DFT results

compound & space group & system & expt. & theory & remark & result \\
\hline
Ti5In & P-62m, hexagonal & (0001) in-plane biaxial strain of +1%, no out-of-plane cell relaxation & - & PBEsol & - & mean density of states in a window of roughly ±0.2 eV centred on E_F 0.942 states/eV per atom; E_strain 2.941 meV per atom; mean biaxial stress (tension positive) 2.633 GPa \\
Sn2GePb5 & Cmm2 & +3% biaxial strain in the (001) plane, other dimensions held & - & PBEsol & - & mean density of states in a window of roughly ±0.2 eV centred on E_F 0.263 states/eV per atom; E_strain 14.59 meV per atom; mean biaxial stress (tension positive) 1.945 GPa \\
CoSe & - & sheet, two layers, parallel, Se over a hollow & - & rVV10 & - & mean density of states in a window of roughly ±0.2 eV centred on E_F 1.048 states/eV per atom; interlayer binding energy of the bilayer 0.415 J/m^2 \\
Ti2IrO5 & C2/m, monoclinic & (100) face, 9.6-Å-thick slab & - & vdW-DF2 & - & mean density of states in a window of roughly ±0.2 eV centred on E_F 0.286 states/eV per atom; spin polarisation in the vicinity of the Fermi level 5.80 %; largest on-site spin moment 0.085 μB \\
MnRu2Sn & Fm-3m, cubic & - & ordered moment 3.4 μB (for Mn, 15 K, neutron powder diffraction) & r2SCAN & not the ground state & mean density of states in a window of roughly ±0.2 eV centred on E_F 0.788 states/eV per atom; average band velocity magnitude at E_F 3.091 10⁵ m/s; spin polarisation in the vicinity of the Fermi level 83.83 %; largest on-site spin moment 3.607 μB \\
Co5Mo3 & P4/mmm, tetragonal & - & - & LAK & not the ground state; doubtful & mean density of states in a window of roughly ±0.2 eV centred on E_F 0.628 states/eV per atom \\
TaRu3Ge2 & P4/mmm & - & - & PBEsol & - & mean density of states in a window of roughly ±0.2 eV centred on E_F 0.580 states/eV per atom \\
SrCu & Cmcm, orthorhombic & - & - & r2SCAN+D4 & - & mean density of states in a window of roughly ±0.2 eV centred on E_F 0.543 states/eV per atom; average band velocity magnitude at E_F 5.592 10⁵ m/s; free-carrier plasma energy averaged over all directions 4.348 eV; direction-averaged ρλ 16.62 10⁻¹⁶ Ω m² \\